The measured ionization potential of thorium is 6.31 eV.

The ionization potential of No is 6.63 eV.

Hafnium's ionization potential is 6.83 eV.

In the gas phase, technetium has an ionization potential of 7.12 eV as a free atom.

The ionization potential of chlorine is 12.97 eV.

The element radium has an ionization potential of 5.28 eV.

In the gas phase, argon has an ionization potential of 15.76 eV as a free atom.

Sodium's ionization potential is 5.14 eV.

For bromine, the ionization potential is 11.81 eV.

The ionization potential of copper is 7.73 eV.